DFT-r2SCAN predicts that Au1 Mn1 Pd1 (P4/nmm) has an E_form of -0.34 eV per atom.

PBE+D3(BJ) gives a sheet of BiSbSeTe2 (R3m) (1 layer) a cleaving energy of 0.44 J/m^2.

DFT-PBEsol predicts that titanium nitride (TiN) has a room-temperature resistivity of 14.2 μΩ-cm. In experiments on TiN (Fm-3m), the resistivity is 25 μΩ cm (rock-salt).

PET-OMat-S (machine-learned potential) predicts that N1 Ta1 V1 (P3m1) has a lowest zone-center optical phonon frequency (negative if imaginary) of 131.2 cm⁻¹.

DFT-r2SCAN predicts that B4 Fe1 Gd1 (Pbam) has an E_form of -0.54 eV per atom.

Quantum ESPRESSO (PBE, equivalent core) predicts that H–Si–Si(O)(O)–CH3 dimers at −0.5% strain has a left-atom Si 2p BE shift of 0.41 eV.

r²SCAN+U gives Al3 Co1 O6 (R3) a D_calc of 4.60 g cm⁻³ and an energy above the convex hull of competing phases of 18 meV per atom.

r²SCAN+rVV10 predicts that thallium tin trichloride (TlSnCl3) (Cmc2_1) has a total magnetic moment per atom of 0.00 μB/atom.

PET-OMat-S (machine-learned potential) predicts that Tl (Im-3m) has a G_VRH of 3.59 GPa, a Hill-averaged Young's modulus of 10.29 GPa, a C11 of 32.67 GPa, a C12 of 23.07 GPa, a C44 of 2.95 GPa and an isotropic Poisson ratio (VRH) of 0.435. When Tl (Im-3m) is measured, the C11 is 43 GPa (at 523 K, by inelastic neutron scattering), the C12 is 39 GPa (at 523 K, by inelastic neutron scattering) and the C44 is 12 GPa (at 523 K, by inelastic neutron scattering). When Tl (P63/mmc) is measured, the Young's modulus is 7.9 GPa and the Poisson's ratio is 0.45 (polycrystal, 295 K). When Tl (hcp, P63/mmc) is measured, the shear modulus is 2.75 GPa.

r²SCAN+U predicts that F6 Mn2 Ni1 (P-31m) has a G-modulus of 39 GPa and a modulus of elasticity of 103 GPa.

HSE06, of the electrons alone, at long wavelengths predicts that LiBeP (P4/nmm) has a n_max − n_min of 0.289 and a refractive index of 2.730.

r²SCAN, averaged at 300 K predicts that NaScSn (P4/nmm) has an average hole effective mass of 1.80 mₑ.

DFT-r2SCAN predicts that N3 Ta2 V1 (P-62m) (remark: doubtful) has an e-ph coupling constant of 0.166.

DFT-r2SCAN predicts that Ca1 K2 O6 Te2 (R-3m) (remark: without LO-TO splitting) has a maximum zone-center phonon frequency (no LO-TO splitting) of 774 cm⁻¹.

PET-OMAD-S (machine-learned potential) predicts that A15 V3Sb (Pm-3n) has a compression modulus of 177 GPa.

WC gives Cd1 In2 (Fm-3m) a DOS near EF (about ±0.2 eV) of 0.381 states/eV per atom.